Computed values

Task: estimate the r²SCAN+U result for orthorhombic MnSeO3·H2O (Ama2).
Answer: density ρ 3.43 g/cm3

Task: estimate the optB86b-vdW result for Zr_i⁰ in orthorhombic Hf3ZrO8 (Pmm2) (24 atoms/cell).
Answer: calculated max. energy gap near E_F 2.482 eV and calculated HOMO-LUMO energy gap ΔE_HL 1.022 eV

Q: What does GGA-PBEsol give for tetragonal GaAl2Sb2As (I-4m2)?
A: The bulk modulus is 58 GPa.

Q: What does GGA-PBEsol give for orthorhombic TiMoN2 (Imm2) (-0.8% isotropic strain within the (001) plane)?
A: The volume is 9.5 Å³/atom.

Task: estimate the GGA-PBEsol result for hexagonal RbAuTe (P63/mmc) (remark: doubtful).
Answer: Grüneisen γ(300 K) 1.505

Task: estimate the HSE06@PBE result for cubic BaF2 (Fm-3m) (+3% uniaxial strain along [110], other dimensions held).
Answer: calculated bandgap 8.74 eV
Measurements on unstrained BaF2 (Fm-3m) find a band gap of 10.5 eV.

Q: What does r²SCAN give for tetragonal NaLuCr2O8 (I-4m2)?
A: The density ρ is 4.67 g/cm3, the ΔE vs. competing phases is -37 meV per atom and the E_coh per atom is 5.29 eV per atom.

Q: What does GGA-PBE give for tetragonal RhBi2 (I4/mcm)?
A: The density ρ is 12.13 g/cm3, the ΔE vs. competing phases is 91 meV per atom, the E_coh per atom is 3.69 eV per atom and the total DOS at the Fermi energy is 0.66 per eV per atom.
Experimentally, RhBi2 (α, P21/c) has a density of 11.94 g/cm³ (X-ray).

Q: What does PET-OMat-S+D3(BJ) (machine-learned potential) give for trigonal BeZnSeTe (P3m1)?
A: The lowest zone-centre optic mode frequency (negative when imaginary) is 55.21 cm-1.

Task: estimate the PET-OMat-S (machine-learned potential) result for cubic ScPt2Ga (Fm-3m).
Answer: lowest zone-centre optic mode frequency (negative when imaginary) 48.64 cm-1

Task: estimate the r²SCAN+rVV10 result for trigonal NeTl2Ca3O4 (P-3m1).
Answer: bulk modulus 32 GPa

Task: estimate the GGA-PBEsol result for zinc-blende CdTe (F-43m).
Answer: bulk modulus 42 GPa
As measured, it has a bulk modulus of 42.4 GPa (zincblende).